First-principles data

crystal & space group & method & compression modulus [GPa] & experiment \\
\hline
K2LiGaF6 & Fm-3m & DFT (PBEsol) & 51 & - \\
CaPdZn4 & F-43m & r2SCAN meta-GGA & 90 & - \\
Ac3InSe6 & Cmc21 & r²SCAN+rVV10 & 49 & - \\
Ni3Zn2As & R-3m & r2SCAN meta-GGA & 157 & - \\
TaNbAu4 & Cmmm & r2SCAN meta-GGA & 176 & - \\
1T'-TaTe2 & - & r²SCAN+rVV10 & 41 & - \\
MAX-phase Ti2GaN & - & vdW-DF-cx & 170 & bulk modulus 189 GPa (powder, synchrotron XRD in a diamond anvil cell to 50 GPa) \\
TaTiSiC3 & P3m1 & HSE06 hybrid DFT & 203 & - \\
Sc2Au2Tl & P4/mbm & r²SCAN+rVV10 & 104 & - \\
AlPS & Pnma & r2SCAN meta-GGA & 32 & - \\
MnN & Cm & r2SCAN meta-GGA & 182 & MnN (I4/mmm): bulk modulus 173 GPa (powder, X-ray diffraction in a diamond anvil cell) \\
Sm2Pt2In & P4/mbm & r2SCAN meta-GGA & 102 & - \\